Q: What does r2SCAN+U give for ScMoO4 (space group Pbcn, #60)?
A: The energy separation to the next valence band of the same spin is 0.00 eV.

Q: What does HSE06 + SOC give for electrons in La6ZnGe2S14 (space group P3)?
A: The maximum power factor per unit relaxation time (PF/τ) at 300 K is 6.8 ×10¹⁰ W/(m K² s) and the maximum power factor per unit relaxation time (PF/τ) at 600 K is 13 ×10¹⁰ W/(m K² s).

Task: estimate the SevenNet-l3i5 (machine-learned potential) result for BaV2PdO8 (space group P-3) (+2% biaxial strain in the (11-20) plane).
Answer: average volume per atom 15.9 Å³/atom

Task: estimate the r2SCAN meta-GGA result for Nd2Cu2O5 (space group Pbam, #55).
Answer: hole mass parallel to the c-axis 0.92 m0, hole mass along the a-axis 6.1 m0 and mh* along b 7.4 m0

Task: estimate the r2SCAN meta-GGA result for Ti2CuAl (space group P4/mmm, #123).
Answer: magnetic moment 0.00 μB per atom

Task: estimate the r2SCANh result for BaHgSe2 (space group Pca21).
Answer: computed energy band gap 2.98 eV
When BaHgSe2 (Pmc21) is measured, the band gap is 1.56 eV (optical diffuse reflectance spectroscopy).

Task: estimate the r2SCAN meta-GGA result for RhInSn2 (space group Cmce, #64).
Answer: heat of formation -0.28 eV per atom

Task: estimate the DFT (PBEsol) result for FeCu2Zn (space group P4/mmm, #123) (remark: doubtful).
Answer: density 8.758 g/cm3, mean nearest-neighbour (NN) spacing 2.536 Å, a 2.555 Å, c-axis lattice parameter 7.213 Å and mean distance d_avg of the 12 nearest atoms from the Fe site 2.539 Å

Task: estimate the r2SCAN+rVV10 result for Li2InSbBr6 (space group R-3, #148).
Answer: heat of formation -1.08 eV per atom

Task: estimate the HSE06 hybrid DFT result for Li2MgCdCl6 (space group R3, #146).
Answer: computed min. direct gap 5.46 eV and computed band gap with SOC 5.37 eV

Task: estimate the r2SCAN with HSE06 band edges result for V(O) in Hf2ON2 (space group I4/mmm, #139) (remark: further charges may be stable).
Answer: number of unpaired electrons (q = +1) 1 and number of unpaired electrons (q = 0) 0.00

Task: estimate the r2SCAN+rVV10 result for C2H8N2O3 (space group Pna21).
Answer: energy above the convex hull 397 meV atom⁻¹, cohesive energy per atom 3.84 eV per atom and density 1.41 g/cm3

Task: estimate the r2SCAN meta-GGA result for Ta2RuPdSn2 (space group I-42d, #122).
Answer: computed energy band gap 0.92 eV

Q: What does r2SCAN meta-GGA give for Y4HfZrN6 (space group C2/m, #12) (biaxially strained by -3.6% in the (001) plane)?
A: The a is 5.619 Å, the length of lattice vector b is 9.778 Å, the c-axis lattice parameter is 5.908 Å, the density is 7.667 g/cm3, the mean nearest-neighbour (NN) spacing is 2.294 Å and the shortest N nearest-neighbour distance is 2.247 Å.

Q: What does r2SCAN meta-GGA give for Ba2CuAu2 (space group C2/m, #12)?
A: The R at λ = 450 nm is 42 %, the R at λ = 550 nm is 50 %, the R at λ = 633 nm is 55 % and the R at λ = 650 nm is 56 %.

Task: estimate the HSE06 + SOC result for conduction-band electrons in TeO3 (space group C2/m, #12).
Answer: S (300 K, doping 1e+18 cm⁻³) -394 uV/K, S (300 K, doping 1e+19 cm⁻³) -204 uV/K and S (300 K, doping 1e+20 cm⁻³) -64 uV/K

Task: estimate the TM result for ScBi3Sb2Te9 (space group P3m1, #156).
Answer: computed smallest direct gap 0.430 eV

Q: What does HSE06 hybrid DFT give for Se(P) in PdP2 (space group C2/c, #15) (remark: further charges may be stable)?
A: The trap level Et − Ev (0/+) is 1.00 eV and the trap depth Ec − Et (0/+) is 0.00 eV.

Task: estimate the r2SCAN meta-GGA result for Ni3Sn4(0001) surface (space group R-3m, #166) (d_slab = 8.7 Å).
Answer: work function φ 3.97 eV

Task: estimate the r2SCAN+rVV10 result for the (10-10) surface of KZnSb (space group P63/mmc) (ending in Zn (out of ZnSb) over Sb (out of ZnSb) and 2 K, from the bulk band edges).
Answer: surface electron affinity 1.91 eV

Q: What does MACE-MPA-0+D3(BJ) (machine-learned potential) give for Ca2Zn3CdSe4Te2 (space group P1, #1)?
A: The lowest Γ-point phonon frequency excluding acoustic modes (imaginary reported as negative) is 45.00 cm⁻¹.

Task: estimate the SevenNet-l3i5 (machine-learned potential) result for SrOs2O6 (space group P-31m).
Answer: modulus of rigidity (Hill average) 29.07 GPa, VRH-averaged elastic modulus E 77.98 GPa, C11 175.1 GPa, C12 109.7 GPa, C13 46.50 GPa and C33 79.51 GPa

Q: What does DFT-LDA give for Cs2ScInI4Br2 (space group P-1, #2)?
A: The heat of formation is -1.71 eV per atom.

Task: estimate the r2SCAN meta-GGA result for LiCaAlN2 (space group P21/c, #14).
Answer: lithium phonon band centre 456 cm⁻¹, calcium phonon band centre 231 cm⁻¹, aluminum phonon band centre 421 cm⁻¹ and nitrogen phonon band centre 490 cm⁻¹

Q: What does r2SCAN with HSE06 band edges give for V(O) in La3ONS2 (space group C2/m, #12) (remark: further charges may be stable)?
A: The FWHM at 300 K of the luminescence from hole capture by a centre of charge +1 is 0.45 eV.

Q: What does r2SCAN meta-GGA give for TaMo8 (space group I4/mmm, #139)?
A: The incompressibility is 266 GPa.

Task: estimate the HSE06 hybrid DFT result for Tl2Cr2GeS6 (space group C2/m, #12).
Answer: computed energy band gap 1.37 eV

Q: What does r2SCAN meta-GGA give for CaCu3Ga2(11-20) surface (space group P6/mmm, #191)?
A: The work function φ is 3.97 eV.

Q: What does r2SCAN+rVV10 give for SbTe3 (space group C2/m, #12)?
A: The Re(ε) at 633 nm is -31 and the ε2 at 633 nm is 5.4.

Task: estimate the r2SCAN+rVV10 result for LiAg2CuBr4 (space group Pmn21, #31).
Answer: nearest-neighbour Cu–Br distance 2.43 Å, nearest-neighbour Li–Br distance 2.49 Å and nearest-neighbour Ag–Br distance 2.66 Å

Task: estimate the r2SCAN meta-GGA result for CsAmW2O8 (space group C2/c, #15).
Answer: W 5d electron count per atom (filled states) 3.1, mean energy of the filled tungsten 5d states measured from the valence band edge -5.45 eV, O 2p electron count per atom (filled states) 4.8 and mean energy of the filled oxygen 2p states measured from the valence band edge -3.78 eV

Task: estimate the r2SCAN+rVV10 result for GdSeI (space group Pmmn).
Answer: nearest-neighbour Gd–Se distance 2.86 Å and nearest-neighbour Gd–I distance 3.06 Å